| compound | method | V/N [Å3/atom] | experiment |
|---|---|---|---|
| L21 Ni2TiGa | vdW-DF-cx | 12.4 | volume 12.71 Å³/atom (diffraction) |